KInTe2 (I4/mcm) by DFT-r2SCAN -> volume 35 Å3/atom [measured: volume 33.78 Å³/atom (296 K, diffraction)]
Heusler MgNi2In (Fm-3m) by DFT-r2SCAN -> volume 14 Å3/atom
CaMg2As2 (P-3m1) by DFT-PBEsol -> volume 23 Å3/atom [measured: volume 23.26 Å³/atom (diffraction)]
LiEuAs (P-62m) by DFT-PBE -> volume 22 Å3/atom
dolomite-type barium titanium borate by DFT-r2SCAN -> volume 12 Å3/atom [measured: volume 11.92 Å³/atom (diffraction)]
LuMnFe (P-3m1) by DFT-r2SCAN -> volume 17 Å3/atom
NaAcPo2 (P-3m1) by DFT-HSE06 -> volume 40 Å3/atom
SrGaH5 (P21) by DFT-r2SCAN -> volume 11 Å3/atom